Calculated properties

U$_{2}$K$_{5}$Cl$_{12}$ [C2/m]; r2SCAN+U; volume 28.7 Å³ per atom
VNaCs$_{2}$F$_{6}$ [C2/m]; r2SCAN+U; volume 17.2 Å³ per atom
Al$_{7}$Cu$_{4}$Co [Cmm2], at 16 GPa; EAM (force field); volume 13.0 Å³ per atom
C$_{8}$H$_{7}$KO$_{2}$S [P2$_{1}$/c]; r2SCAN+rVV10; volume 11.0 Å³ per atom
Ca$_{2}$GaAlO$_{5}$ [Ima2], statistically disordered mixed crystal; r²SCAN; volume 11.7 Å³ per atom
CH3N3O2Se [P-1]; rVV10; volume 11.8 Å³ per atom
W$_{3}$InO$_{9}$ [P6mm]; r²SCAN; volume 13.9 Å³ per atom
Bi$_{2}$InLa$_{6}$Te$_{3}$ [C2/m]; r2SCAN+rVV10; volume 35.1 Å³ per atom
Ba$_{4}$Nb$_{1.25}$Ta$_{0.75}$O$_{9}$ [P6$_{3}$/m], statistically disordered mixed crystal; r²SCAN; volume 17.7 Å³ per atom
AuCoLa$_{2}$C [P4/mmm]; HSE; volume 20.8 Å³ per atom
MnGeP$_{2}$ chalcopyrite; r2SCAN+D4; volume 20.3 Å³ per atom
Al2In2PAsSb2 [Fmm2], -2% uniaxial strain along [100]; GGA-PBEsol; volume 27.4 Å³ per atom
BiSbTe3 [R-3m]; rev-vdW-DF2; volume 33.8 Å³ per atom
perovskite UNaO$_{3}$; r2SCAN+U; volume 14.1 Å³ per atom [measured: volume 14.14 Å³/atom (diffraction)]
Ac$_{3}$PbTe$_{2}$ [Immm]; r2SCAN+rVV10; volume 38.6 Å³ per atom
Hf$_{3}$Si$_{5}$Ge [C2]; GGA-PBEsol; volume 16.0 Å³ per atom